{"compound": "orthorhombic Rb4BaCdO4", "space_group": "Cmc21", "method": "DFT (r2SCAN)", "density [g/cm³]": 4.37, "energy above competing phases [meV/atom]": 55, "cohesive energy [eV/atom]": 3.20}
{"compound": "LiYPtGe", "space_group": "F-43m", "method": "DFT (PBE)", "net magnetic moment [μB/atom]": 0.00}
{"compound": "orthorhombic Na3Ni10O20", "space_group": "Pmma", "method": "r2SCAN+rVV10", "remark": "the magnetic order is undecided", "largest atomic moment [μB]": 0.80, "magnetisation [T]": 0.00, "lead of parallel spins over the best other order [meV per magnetic atom]": 0.0}
{"compound": "tetragonal Pt4Be3", "space_group": "P4/mmm", "method": "DFT (PBEsol)", "phonon-limited resistivity at 300 K [μΩ cm]": 3.3}
{"compound": "orthorhombic CsBa2LuS4", "space_group": "Cmmm", "method": "r2SCAN, of the electrons alone", "birefringence": 0.037, "refractive index": 2.147}
{"compound": "LaI3", "space_group": "Cmcm", "method": "r2SCAN+D4", "volume [Å³/atom]": 40.0}
{"compound": "orthorhombic Y2Zn2Al", "space_group": "Immm", "method": "DFT (PBE)", "density [g/cm³]": 5.14, "energy above competing phases [meV/atom]": 40, "cohesive energy [eV/atom]": 3.20, "states at Fermi level [per eV per atom]": 0.92}
{"compound": "zavaritskite (BiOF)", "space_group": "P4/nmm", "method": "DFT (r2SCAN)", "highest vibration at Γ, without the longitudinal shift [cm⁻¹]": 536, "strongest Raman line between 120 and 400 cm⁻¹ [cm⁻¹]": 169, "scattering efficiency of the strongest Raman line between 120 and 400 cm⁻¹ [10⁻⁹ per cm and steradian]": 394.6, "scattering efficiency of all the Raman lines between 120 and 400 cm⁻¹, longitudinal ones aside [10⁻⁹ per cm and steradian]": 542.7, "share of the strongest Raman line between 120 and 400 cm⁻¹ in the spectrum's area [%]": 69}
{"compound": "trigonal C2Si(11-20) surface", "space_group": "P3m1", "system": "8.8 Å film", "method": "DFT (PBE)", "remark": "doubtful: the gap is so narrow that the bands may be crossed or inverted", "calculated band gap [eV]": 0.08}
{"compound": "zircon-type LuPO4", "space_group": "I41/amd", "system": "at 12 GPa", "experiment": "LuPO4 (I41/amd) at ambient pressure: optical gap = 8.6 eV (host exciton creation energy)", "method": "r2SCAN+rVV10", "calculated smallest direct gap [eV]": 7.286}
{"compound": "zincblende magnesium selenide", "system": "gap: G0W0, wavelength: 589, thickness: 500", "experiment": "MgSe (phase not stated): refractive index = 2.44 (at 589 nm)", "method": "r2SCAN+rVV10 with independent particles and G0W0's gap, at long wavelengths", "long-wave refractive index by independent particles": 1.99, "long-wave birefringence by independent particles": 0.000}
{"compound": "CuScO2:Mg ([Mg] = 10^17.5 cm⁻³, growth temperature 550 °C, anion share 0.55, Cu share 1)", "method": "VASP (PBEsol with hybrid band edges)", "acceptor level [eV]": 0.256}
{"compound": "CuAu-ordered AlGaAs2", "space_group": "P-4m2", "method": "DFT (PBE)", "highest zone-centre vibration of the computed cell [cm⁻¹]": 358.4, "energy of mixing from GaAs and AlAs in the F-43m structure [meV/atom]": 2.971}
{"compound": "hexagonal AgF (silver fluoride)", "space_group": "P63/mmc", "experiment": "AgF (Fm-3m): formation enthalpy = -205 kJ/mol (at 298 K, from a thermochemical table)", "method": "DFT (r2SCAN)", "formation energy [eV/atom]": -1.14}
{"compound": "hexagonal nickel(II) sulfide", "system": "-1.6% uniaxial strain along [1-100]", "method": "MACE-MPA-0 (machine-learned potential)", "energy relative to the unstrained cell [meV/atom]": 0.975, "uniaxial stress, positive in tension [GPa]": -1.484}
{"compound": "orthorhombic TiSnS4(110) surface", "space_group": "Imma", "system": "10.0 Å film", "method": "DFT (PBEsol)", "surface ionization energy [eV]": 6.20}
{"compound": "cubic CaLu3Pd4", "space_group": "Im-3m", "method": "r2SCAN, for the best-conducting or the mean polarisation", "energy of the lowest plasmon for the best-conducting or the mean polarisation [eV]": 10.98}
{"compound": "hexagonal YMn6Sn6 (Y166)", "space_group": "P6/mmm", "method": "DFT (r2SCAN)", "volume [Å³/atom]": 19.7}
{"compound": "hexagonal MoH2 (molybdenum dihydride)", "space_group": "P63mc", "method": "DFT (r2SCAN)", "density [g/cm³]": 7.83, "cohesive energy [eV/atom]": 3.37, "states at Fermi level [per eV per atom]": 0.271}
{"compound": "cubic HfAu2Sn", "space_group": "Fm-3m", "method": "DFT (r2SCAN)", "formation energy [eV/atom]": -0.26}
{"compound": "omeiite (OsAs2)", "space_group": "Pnnm", "method": "DFT (r2SCAN)", "formation energy [eV/atom]": -0.28}
{"compound": "monoclinic Cs3Hg6Sn4F23", "space_group": "C2/m", "method": "r2SCAN with independent particles and HSE06's gap, at 589 nm", "birefringence at 589 nm, if that lies below the direct gap": 0.530, "refractive index at 589 nm, if that lies below the direct gap": 1.84}
{"compound": "orthorhombic Li2TlCl3(011) surface", "space_group": "Immm", "method": "r2SCAN+rVV10", "surface energy [J/m2]": 0.27}
{"compound": "trigonal YScAlN3", "space_group": "P3m1", "system": "-3% biaxial strain in the (0001) plane", "method": "PW91", "energy relative to the unstrained cell [meV/atom]": 31.14, "mean in-plane stress, positive in tension [GPa]": -14.98}